Simulation summary

GGA-PBEsol gives tetragonal CsRbZn2Bi2 (P4mm) a lowest zone-center optical phonon frequency (negative if imaginary) of 32.39 cm^-1.
r²SCAN predicts that ThCr2Si2-type SrCo2P2 (I4/mmm) has an unscreened Drude ħω_p of 4.40 eV, an unscreened plasma energy (minimum over polarisation directions) of 2.90 eV, a lowest plasmon energy of 16.56 eV, a solar absorptance αs (opaque) of 49 %, a visible light transmittance of a 10 nm film of 40 % and a width of the hyperbolic frequency range of 0.00 eV.
r2SCAN with HSE06 band edges gives N on O's site in Mg2(SeO3)F2 (Pnma) (site 4c at 0.16 0.25 0.1, in the growth that favours it most) a defect formation energy at mid-gap of 3.44 eV.
r2SCAN+rVV10 predicts that rhombohedral Ba8SrSb6 (R-3) (temperature: 600 K) has a median phonon mean free path for heat conduction of 15 nm, a median group velocity vg of the heat carriers of 1.7 km s⁻¹ and a median relaxation time τ of the heat carriers of 8.4 ps.
Measurements on NaAl(CO3)(OH)2 (Imma) find a highest zone-centre phonon of 3280 cm⁻¹ (powder, infrared absorption). r²SCAN predicts that orthorhombic NaAl(CO3)(OH)2 (Imma) (remark: without LO-TO splitting) has a highest Γ-point phonon frequency of 3431 cm^-1.
AM05 predicts that rhombohedral Lu2TeH4 (R-3m) has a computed bandgap of 0.3 eV.
r2SCAN+rVV10 predicts that amorphous Si59N23C18 at 2.785 g/cm³ (remark: a learned potential made the glass) has a Young's modulus of elasticity of 210 GPa, a mean bond length of 1.971 angstrom, a formation energy of -0.244 eV atom⁻¹ and a scalar pressure of -3.4 GPa.
r²SCAN gives ScCrP (P-62m) an EFG Vzz (Sc) of 1.35 ×10²¹ V/m², an asymmetry parameter of the electric field gradient at Sc of 0.27, a Sc quadrupolar coupling magnitude of 7.16 MHz, a position of the highest-frequency peak in the scandium NQR spectrum of 1.52 MHz, an EFG Vzz (Cr) of 2.03 ×10²¹ V/m² and an asymmetry parameter of the electric field gradient at Cr of 0.62.
r²SCAN predicts that Ge6Se5Te (C2/m) (-3% uniaxial strain along [100]) has a volume of 23 Å^3/atom.
r²SCAN gives BaCoAl6 (P4/mmm) a 11 component of the elastic stiffness tensor in Voigt notation of 135 GPa, a 12 component of the elastic stiffness tensor in Voigt notation of 35.5 GPa, a 13 component of the elastic stiffness tensor in Voigt notation of 46.8 GPa, a 33 component of the elastic stiffness tensor in Voigt notation of 140 GPa, a 44 component of the elastic stiffness tensor in Voigt notation of 48.1 GPa and a 66 component of the elastic stiffness tensor in Voigt notation of 48.9 GPa.
optB86b-vdW predicts that rhombohedral NaInSe2 (R-3m) has a computed min. direct gap of 1.17 eV.
GGA-PBEsol gives trigonal MgCd2ZnS4 (P3m1) an incompressibility of 63 GPa.